| Element | Electron affinity (kJ/mol) |
|---|---|
| Nd | 9.4 |
| Eu | 11 |
| Gd | 20 |
| Tb | 13 |